Calculated properties

Within r²SCAN+D3, amorphous GeAsSe (atomic ratio Ge:As:Se = 10:29:61) (remark: a learned potential made the glass) is found to have a formation energy per atom of -0.082 eV atom⁻¹.

Within r²SCAN, V3W6Cr2 (C2/m, monoclinic) is found to have a mean atoms-in-molecules (AIM) basin volume for V of 10.7 Å3, a mean atoms-in-molecules (AIM) basin volume for W of 17.3 Å3 and a mean atoms-in-molecules (AIM) basin volume for Cr of 12.7 Å3.

Within WC, Pb2ZnS2Se (Cmc2_1, orthorhombic) (-1.5% isotropic strain within the (001) plane) is found to have a conduction-band effective mass of 0.37 m₀.

Within r²SCAN, Cu3GaAl2O6 (P-3m1, trigonal) is found to have a ΔHf of -2.02 eV atom⁻¹.

Within r²SCAN + spin-orbit coupling, p-type carriers in CaGa2As2O7 (R32, rhombohedral) is found to have a 300 K Seebeck coefficient when doped to 1e+18 carriers per cubic centimeter of 764 uV/K, a 300 K Seebeck coefficient when doped to 1e+19 carriers per cubic centimeter of 566 uV/K, a 300 K Seebeck coefficient when doped to 1e+20 carriers per cubic centimeter of 369 uV/K and a 300 K Seebeck coefficient when doped to 1e+21 carriers per cubic centimeter of 177 uV/K.

Within r²SCAN, Ag2GeTeO6 (P-31c, trigonal) is found to have a bulk elastic modulus of 119 GPa.

LaSn2Sb (P4/mmm) was studied in GGA-PBEsol (remark: doubtful), where its average electron speed at the Fermi level equals 6.423 10⁵ m/s.

Within r²SCAN, FePd3 (R-3m, rhombohedral) is found to have a bulk elastic modulus of 178 GPa. When FePd3 (atomically ordered cubic (Cu3Au type), Pm-3m) is measured, the bulk modulus is 188 GPa (single crystal, high-pressure single-crystal neutron diffraction).

Within r²SCAN+rVV10, C10H12BrNO4 (P-1, triclinic) is found to have an energy separation between the two highest valence bands of 0.01 eV.

Within HISS, Cu2FeSiS4 (I-42m, tetragonal) (remark: not the ground state) is found to have a net magnetization of 0.50 μ_B/atom.

Within Boltzmann equation in r²SCAN, with O's mass set to 26, Li2Cd5O5 (Amm2, orthorhombic) (temperature: 300, mass of: O, mass: 26.0) is found to have a mean relative phonon linewidth at 300 K (BTE, r2SCAN, one element's mass changed) of 4.12 %, an off-diagonal share of the phonon thermal conductivity at 300 K from r2SCAN Boltzmann transport with one atomic species assigned a different mass of 6.79 %, a four-phonon contribution to the total scattering rate of heat-carrying phonons at 300 K with one element's mass modified (BTE, r2SCAN) of 15.9 % and a Λ50 at 300 K (phonon BTE, r2SCAN, mass of one element changed) of 11.7 nm.

Within GGA-PBEsol, the (010) surface of Mg2C3 (C2/m) (14.0 Å film) is found to have a surface EA of 2.55 eV.

RbK2CrO4 (Fmm2, orthorhombic) was studied in r²SCAN+U, where its energy above the hull (EAH) equals 38 meV atom⁻¹ and its density equals 3.17 g/cm³.

Within r²SCAN+rVV10, P63mc CdSe(10-10) on Fm-3m ZrO2(111) is found to have a work of separation W_sep of 0.44 J m⁻², a shortest interatomic distance across the interface of 2.25 Å and an interface dipole potential of 0.71 eV.

A neutral Fe vacancy (6-fold site) in MgCr3Fe2O8 (R3m) (28-atom cell, from the pure elements) was studied in r²SCAN (remark: doubtful: the reference from which the result counts may be unsound), where its formation enthalpy equals 1.47 eV.

Within r²SCAN, Ag2AuF8 (C2/m, monoclinic) is found to have a net magnetization of 0.00 μ_B/atom.

Within r²SCAN, FeNiP (P-62m, hexagonal) is found to have a theoretical electronic band gap of 0.00 eV.

Within HSE, a Sn_{Sb} center in half-Heusler DyPtSb (remark: 4f levels left out) is found to have a (0/−) acceptor level above the valence band of 0.01 eV and a (0/−) acceptor level below the conduction band of 0.76 eV.

WO3 (Pbcn, orthorhombic) (uniaxially strained by -0.5% along [100]) was studied in DSH, where its theoretical electronic band gap equals 3.49 eV. In experiments on unstrained WO3 (monoclinic I (γ), P21/c), the band gap is 2.71 eV (quasi-cubic-like crystals, nearly equal {002}, {200}, {020} facets).

Within r²SCAN, the (111) surface of ZnUO4 (Pbcn, orthorhombic) is found to have a specific surface energy of 0.85 J m⁻².

The (11-20) surface of Sc2PBi (R3m, rhombohedral) (thickness t = 5.6 Å) was studied in LDA (remark: doubtful: it includes the strain energy of another functional's geometry), where its specific surface energy equals 1.34 J m⁻².

Within r²SCAN, Li10AuN3 (P-6m2, hexagonal) is found to have a hole effective mass in the ab plane of 1.3 m₀ and a c-axis hole mass mh,c of 2.9 m₀.

Within r²SCAN0, Ag7PbP3S12 (P2_1/c, monoclinic) (remark: it relaxed far from the starting structure) is found to have a theoretical minimum direct band gap of 3.81 eV.

AgSc5Se8 (F-43m, cubic) (temperature: 600 K) was studied in r²SCAN+rVV10, where its median phonon mean free path for heat conduction equals 23 nm, its median velocity of the phonons responsible for heat conduction equals 1.9 km/s and its median relaxation time τ of the heat carriers equals 9.5 ps.